Compound  Space group  Case  Theory  Remark  Result  measured
PtZr6Cl15  Im-3m  -  r2SCAN+rVV10  -  net spin moment with SOC 0.90 μB per formula unit  -
Ti2MoC  C2/m  on the lattice of Ti2NbC  HISS  -  lowest zone-centre optic mode frequency (negative when imaginary) 99.43 cm⁻¹  -
KScO2  P63/mmc, no. 194  (11-20) surface plane, 6.4-Å-thick slab  PBEsol  -  E_vac − E_CBM 0.95 eV  -
NaGaSe2S  Cm, no. 8  -  PET-OMAD-S (machine-learned potential)  without LO-TO splitting  highest-frequency Γ mode without LO–TO splitting 325 cm⁻¹  -
Ba4SrAu2S7O  Cm  +1.5% biaxial strain in the (100) plane  PET-MAD-S 1.6 (machine-learned potential)  -  lowest zone-centre optic mode frequency (negative when imaginary) 41.29 cm⁻¹  -
Y2Ti4Zn3N3  C2/c, no. 15  -  r2SCAN  -  free-carrier plasma frequency 2.40 eV; rms Fermi velocity ⟨v_F²⟩^(1/2) 2.88 ×10⁵ m/s; bulk resistivity × electron mean free path 26.7 ×10⁻¹⁶ Ω m²; min. plasma freq. 1.47 eV; max. plasma freq. 2.78 eV; product of resistivity and electron mean free path along the most favourable axis 20.7 ×10⁻¹⁶ Ω m²  -
Cu3Sn(PO4)4  Pm, no. 6  -  r2SCAN  -  shear modulus μ 28.2 GPa; Young's modulus 70.3 GPa; Poisson ratio (ν) 0.24; mass per unit volume 3.84 g/cm³; hydrostatic bulk modulus 38.4 GPa; AU 9.1  -
chalcopyrite CuAlSe2  -  temperature: 300, mass of: Al, mass: 119.0  Boltzmann equation in r2SCAN+rVV10, with Al's mass set to 119  -  κl,avg (300 K, BTE, r2SCAN, mass of one element modified) 9.14 W/mK; phonon thermal conductivity κph in the highest-κ direction at room temperature, from the Boltzmann equation with r2SCAN and a modified mass for one element 9.99 W/mK; lowest directional κL at room temperature (r2SCAN, phonon BTE, mass of one element altered) 8.71 W/mK; ratio of κph along the most conductive direction to that along the least conductive at room temperature with one element assigned a different mass (Boltzmann transport, r²SCAN meta-GGA) 1.15; direction-averaged κL at room temperature without isotope scattering (r2SCAN phonon BTE, modified atomic mass for one element) 9.19 W/mK; average frequency-normalised phonon broadening at room temperature from Boltzmann transport in r2SCAN with a modified mass for one element 2.54 %  -
Ag3Cu8AuO6  P-1  -  r2SCAN+U  -  four-phonon scattering fraction for heat-carrying modes at room temperature from the Boltzmann transport equation with r2SCAN+U 20.9 %  -
Sc2BiP  P63/mmc, no. 194  -  r2SCAN  -  calculated energy band gap 0.00 eV  -
La16Al13  P-62m, no. 189  -  r2SCAN  -  μ0M 0.006 T; DOS spin polarization at EF 4 %  -
NaErS2 (10-14)/AlGaAs2 (100) [zincblende (110)], fit 2  -  -  r2SCAN+rVV10 with HSE06 band edges  4f levels left out  valence band offset of NaErS2 with respect to AlGaAs2 -1.78 eV; conduction band offset of NaErS2 with respect to AlGaAs2 -0.387 eV  -
crystalline IrMo/amorphous ZrO2 stack, interfacial oxygen 7 nm⁻²  -  -  r2SCAN with HSE06 band edges  a learned potential made the glass; doubtful  barrier height ΦBp 2.687 eV  -
K4V2O5Se2  C2/m, no. 12  -  r2SCAN  -  electron density-of-states effective mass 2.2 m₀; effective conduction band density of states (300 K) 8.3e+19 cm^-3; energy difference between the first and second conduction bands 0.69 eV; effective mass of a hole (m*h) 3.7 m₀; hole density-of-states effective mass 5.4 m₀; Nv at room temperature 3.1e+20 cm^-3  -
GdPd2In  Immm  -  PBEsol+U  -  magnetic moment per atom 1.82 μB/atom  -
1T-HfS2  -  +1.5% (0001) biaxial strain  HSE06+D3(BJ)  -  calculated lowest direct bandgap 2.755 eV  -
MgTe  F-43m, no. 216  -  r2SCAN and r2SCAN+rVV10  -  highest linear electro-optical (Pockels) coefficient 1.50 pm/V; largest EO figure of merit n³r 16.6 pm/V; maximum electro-optic figure of merit n³r/ε (ε along the field) 2.31 pm/V; refractive index n 2.227  -
In0.0625Al0.9375As0.875Sb0.125/Al0.8125In0.1875As heterojunction, (001) orientation, at the in-plane lattice constant of In0.0625Al0.9375As0.875Sb0.125  -  -  HSE06+SOC  -  conduction band offset of Al0.8125In0.1875As with respect to In0.0625Al0.9375As0.875Sb0.125 0.0467 eV; valence band offset of In0.0625Al0.9375As0.875Sb0.125 with respect to Al0.8125In0.1875As 0.156 eV; calculated band gap Eg of In0.0625Al0.9375As0.875Sb0.125 1.75 eV; calculated band gap Eg of Al0.8125In0.1875As 1.96 eV  -
MgGeP2  I-42d  -  AFQMC on cohesion (with the RPA's size correction)  -  cohesive energy from auxiliary-field quantum Monte Carlo 3.56 eV per atom; relative correlation contribution to the cohesive energy 46 %  -
Sc2SnS  R-3m  -  r2SCAN  -  Re(ε) at 633 nm -3.8; optical dielectric constant (imaginary part, 633 nm) 17  -
Ca2NF  R-3m, no. 166  -  r2SCAN  -  electron band mass 0.50 m₀  -
half-Heusler TiNiGe  F-43m, no. 216  -  PBEsol  -  directional harmonic mean hole mass ⟨1/mh*⟩⁻¹ 0.877 m₀; Voigt–Reuss–Hill shear modulus 90.42 GPa; isotropic Young's modulus in the Voigt–Reuss–Hill (VRH) scheme 228.3 GPa; elastic modulus C11 263.9 GPa; elastic modulus C12 108.3 GPa  -
Cu2SiTe3  Cc, no. 9  temperature: 300, mass of: Te, mass: 32.0  Boltzmann equation in r2SCAN, with Te's mass set to 32  -  κl,avg (300 K, BTE, r2SCAN, mass of one element modified) 6.37 W/mK; phonon thermal conductivity κph in the highest-κ direction at room temperature, from the Boltzmann equation with r2SCAN and a modified mass for one element 6.68 W/mK; lowest directional κL at room temperature (r2SCAN, phonon BTE, mass of one element altered) 6.17 W/mK; ratio of κph along the most conductive direction to that along the least conductive at room temperature with one element assigned a different mass (Boltzmann transport, r²SCAN meta-GGA) 1.08; direction-averaged κL at room temperature without isotope scattering (r2SCAN phonon BTE, modified atomic mass for one element) 6.41 W/mK; average frequency-normalised phonon broadening at room temperature from Boltzmann transport in r2SCAN with a modified mass for one element 2.30 %  -
In24RuAs7Te24  Cm, no. 8  -  r2SCAN+rVV10  -  magnetic moment per atom 0.00 μB/atom  -
MoSn16Ge15Si31As  P1, no. 1  -  r2SCAN  -  atomic volume 24.2 A^3/atom  -
melt-quenched amorphous BNH (atomic ratio B:N:H = 75:18:7, 2.469 g/cm3)  -  -  r2SCAN+rVV10  a learned potential made the glass  Young's modulus 369.441 GPa; ⟨CN⟩ 4.969; bond length averaged over all bonds 1.703 Å; energy of formation -0.175 eV per atom; pressure (−Tr(σ)/3) 2.971 GPa  -
La2NbIr4Si3  P-4m2, no. 115  -  r2SCAN  -  minimum iridium–silicon bond distance d_min 2.45 Å; minimum niobium–iridium bond distance d_min 2.55 Å; minimum lanthanum–iridium bond distance d_min 3.20 Å  -
2H-AlN  -  boron substitutional on aluminum  HSE06  shallow levels aren't counted  highest stable charge state q_max 1 e; lowest stable charge state 0 e  -
La2NiO4  Cmce  O 1s core level  HSE06  -  binding energy with respect to the top of the valence band 527.30 eV  -
KClO3 phase II  R3m, no. 160  -  DD-RSH-CAM  -  calculated energy band gap 9.81 eV  KClO3 (P21/m): band gap 8.0 eV (reflection and photoemission yield spectra)
LaRh3B  Pm-3m, no. 221  -  r2SCAN  -  mean-field estimate of the ordering temperature 137 K; Weiss constant θ 137 K; magnon bandwidth 493 meV  -
La10PN  P2/m, no. 10  -  PBEsol  -  formation energy -0.43 eV per atom  -